Calculated properties

Crystal & Symmetry & Theory & Result & experimental value \\
\hline
tetragonal BaLaCu2Ge2 & P4mm, #99 & PBEsol & density of states N(E) averaged over approximately E_F ± 0.2 eV 0.455 states/eV per atom; Voigt–Reuss–Hill shear modulus 26.22 GPa; polycrystalline Young's modulus (Hill) 65.46 GPa; C11 109.0 GPa; C12 22.64 GPa; C13 25.74 GPa & - \\
hexagonal Li2O2 & P-62m, #189 & GW (G0W0@r²SCAN) & calculated minimum direct energy gap 7.15 eV; QP renormalization factor Z_VBM 0.80; renormalisation factor Z at the conduction-band minimum 0.82 & Li2O2 (P63/mmc): optical gap = 3.0 eV (powder, 295 K, UV/Vis diffuse reflectance) \\
trigonal CsCuIF & P3m1, #156 & HSE06 & calculated energy band gap 3.0 eV & - \\
orthorhombic YAgAl & Pnma, #62 & r2SCAN & enthalpy of formation -0.5 eV/atom & - \\